Simulation summary

* Ni₄Ta₂O₉ in Pbcn: a Pourbaix diagram (r2SCAN+U, with tabulated energies of ions and oxides) worst-case fractional loss of atoms except O and H by dissolution or volatilisation at pH 14 for potentials from 0.6 to 1.5 V 50 %, volume ratio of oxygen-containing solid products to the parent phase at its least stable potential between 0.6 and 1.5 V at pH 14 0.8, max. ΔG_pbx (pH 14, 0.6 to 1.5 V) 0.10 eV per atom